Calculated properties

tungsten(VI) oxide (Pbcn, no. 60), O-site N, on the 8d position, fractional coordinates 0.22, 0.49, 0.01; r2SCAN with HSE06 band edges; zero-phonon line for hole capture in charge state -1 1.46 eV; Franck–Condon relaxation energy on hole trapping by the -1 charge state 0.70 eV; average vibrational quantum for hole capture by a center of charge -1 69 meV; lower bound on the electron–phonon coupling strength (Huang–Rhys S) for hole capture at defect charge -1 10.2; classical barrier for nonradiative hole capture in charge state -1 0.20 eV; Eem (radiative h⁺ capture, initial charge -1) 0.76 eV
Al13 O9 (Pmc21, no. 26); r2SCAN+rVV10; volume per atom 12 Å^3/atom
As1 La1 Mn1 (P4/nmm, no. 129); HSE06+D3(BJ) (remark: doubtful; without LO-TO splitting); top zone-centre optical mode 217 cm-1
SnF4 (I4/mmm); r2SCAN+rVV10; volume per atom 13 Å^3/atom; vs experimental value: volume = 13.01 Å³/atom (diffraction)